Simulation summary

formula  symmetry  case  measured  method  remark  result
rhombohedral Al4C3  -  at 20 GPa  -  GGA-PBEsol  -  electron effective mass 0.34 m_e
hcp Hf  P63/mmc  +2.25% shear strain between [1-100] and [11-20]  -  GGA-PBEsol  -  density of states within about 0.2 eV of the Fermi level 0.813 states/eV per atom; Drude plasma energy (mean over directions) 4.225 eV; resistivity times mean free path, ρλ (mean over directions) 13.57 10⁻¹⁶ Ω m²; energy relative to the unstrained cell 1.783 meV/atom; shear stress 1.240 GPa
alpha-NaSbS2  -  -  -  r2SCAN+rVV10 with independent particles and HSE06's gap, where absorption reaches 1 per μm  0.33 eV above the gap  photon energy at which absorption reaches 1 per μm 1.71 eV
Ba2FePtO6  R-3m  -  -  r²SCAN  -  largest atomic moment 3.79 μB; magnetisation 0.00 T; lead of parallel spins over the best other order -4 meV per magnetic atom
DyAu2In  Fm-3m  -  -  GGA-PBE  -  shear modulus 22 GPa; Young's modulus 61 GPa
WSeTe  -  2D form, two layers, parallel, Se over W  -  rev-vdW-DF2  doubtful  binding energy of the two layers 0.367 J/m²
t-HfO2  -  -  HfO2 (phase not stated): electronic permittivity 4 (from refractive index squared)  GGA-PBE  -  mean electronic relative permittivity 5.024
β-cristobalite SiO2  I-42d  at 2 GPa  SiO2 (P3221) at ambient pressure: volume 12.56 Å³/atom (298 K, diffraction)  rigid-ion Morse (force field)  -  volume 14.8 Å³/atom